{"compound": "tetragonal MoMn3AlAs4", "space_group": "P4/m, no. 83", "method": "r2SCAN+rVV10", "volume [A^3/atom]": 16.7}
{"compound": "triclinic Cd4Zn2Se2Te3S", "space_group": "P1, no. 1", "system": "+1% (100) biaxial strain", "method": "MACE-MPA-0 (machine-learned potential)", "volume [A^3/atom]": 30.5}
{"compound": "SrCd2O3", "space_group": "C2/m", "method": "r2SCAN", "volume [A^3/atom]": 14.2}
{"compound": "Fe2Al3Ga", "space_group": "C2", "system": "+1% biaxial strain in the (001) plane", "method": "CHGNet 0.3.0 (machine-learned potential)", "volume [A^3/atom]": 13.2}
{"compound": "trigonal RbBaPuBr6", "space_group": "P-31c, no. 163", "method": "r2SCAN+U", "volume [A^3/atom]": 43.5}
{"compound": "orthorhombic MoTa2W3", "space_group": "Amm2, no. 38", "method": "PET-MAD-S 1.6 (machine-learned potential)", "volume [A^3/atom]": 16.5}
{"compound": "Nb2WAl", "space_group": "P4/mmm", "method": "PBEsol", "volume [A^3/atom]": 16.6}
{"compound": "ScZrS3", "space_group": "P21/m", "method": "r2SCAN", "volume [A^3/atom]": 21.4}
{"compound": "trigonal Li3Ni4Ga2", "space_group": "P-3m1, no. 164", "method": "r2SCAN", "volume [A^3/atom]": 11.4}
{"compound": "Sc6Ru5Pt", "space_group": "Immm", "method": "r2SCAN", "volume [A^3/atom]": 16.4}
{"compound": "tetragonal VFe2Pt9", "space_group": "P4/mmm, no. 123", "method": "r2SCAN", "volume [A^3/atom]": 14.7}
{"compound": "beta-ZrSi", "space_group": "Cmcm, no. 63", "method": "r2SCAN-L", "volume [A^3/atom]": 17.6, "lab value": "volume 17.49 Å³/atom (diffraction)"}
{"compound": "trigonal Cd3Zn5S6Se2", "space_group": "P3m1, no. 156", "method": "MACE-MPA-0 (machine-learned potential)", "volume [A^3/atom]": 23.3}
{"compound": "Cu3Au-type Pt3Cd", "method": "PET-MAD-S 1.6 (machine-learned potential)", "volume [A^3/atom]": 16.1}
{"compound": "tetragonal CrMoO6", "space_group": "P4/mmm, no. 123", "method": "MACE-MPA-0 (machine-learned potential)", "volume [A^3/atom]": 13.7}
{"compound": "rhombohedral Nb2V3Fe", "space_group": "R-3m, no. 166", "system": "-1.5% (0001) biaxial strain", "method": "r2SCAN", "volume [A^3/atom]": 14.3}
{"compound": "tetragonal CaB2C2", "space_group": "I4/mcm, no. 140", "method": "r2SCAN+rVV10", "volume [A^3/atom]": 10.5}
{"compound": "monoclinic RuNbO5", "space_group": "P2/c, no. 13", "method": "r2SCAN+rVV10", "volume [A^3/atom]": 11.2}
{"compound": "hexagonal La2PdNiSb2", "space_group": "P-6m2, no. 187", "method": "PBEsol", "volume [A^3/atom]": 23.8}
{"compound": "triclinic MgTi4O9", "space_group": "P-1, no. 2", "method": "HSE06", "volume [A^3/atom]": 10.3}
{"compound": "glaserite-type K3YV2O8", "method": "r2SCAN", "volume [A^3/atom]": 16.3, "lab value": "volume 16.37 Å³/atom (293 K, diffraction)"}
{"compound": "orthorhombic Y3Sc2AlN6", "space_group": "Pmm2, no. 25", "method": "HSE06", "volume [A^3/atom]": 12.5}
{"compound": "Sb4SSe3Te2", "space_group": "R3m", "system": "-2% biaxial strain in the (0001) plane", "method": "r2SCAN+D3(BJ)", "volume [A^3/atom]": 27.7}
{"compound": "orthorhombic Ru2BrCl5", "space_group": "Pmmn, no. 59", "method": "r2SCAN+rVV10", "volume [A^3/atom]": 22.9}
{"compound": "monoclinic Rb2AlGaS4", "space_group": "C2, no. 5", "system": "SL with (m, n) = (1, 1)", "method": "HSE06", "volume [A^3/atom]": 32.8}
{"compound": "monoclinic Tl2CeCl6", "space_group": "P21/c, no. 14", "method": "r2SCAN+rVV10", "volume [A^3/atom]": 29.7}
{"compound": "TiV2C2", "space_group": "R-3m", "method": "LDA", "volume [A^3/atom]": 10.1}
{"compound": "cubic Fe9Se7S", "space_group": "F-43m, no. 216", "method": "PBEsol", "remark": "doubtful", "volume [A^3/atom]": 15.7}
{"compound": "orthorhombic Sc2Ru2Ga", "space_group": "Immm, no. 71", "method": "r2SCAN", "volume [A^3/atom]": 17.5}
{"compound": "bromellite (BeO)", "method": "HSE06", "volume [A^3/atom]": 6.8, "lab value": "volume 6.90 Å³/atom (diffraction)"}
{"compound": "Pt2SnVSe6", "space_group": "P-1", "method": "r2SCAN+rVV10", "volume [A^3/atom]": 21.4}
{"compound": "monoclinic C11H11ClN2O4", "space_group": "P21, no. 4", "method": "r2SCAN+rVV10", "volume [A^3/atom]": 9.4}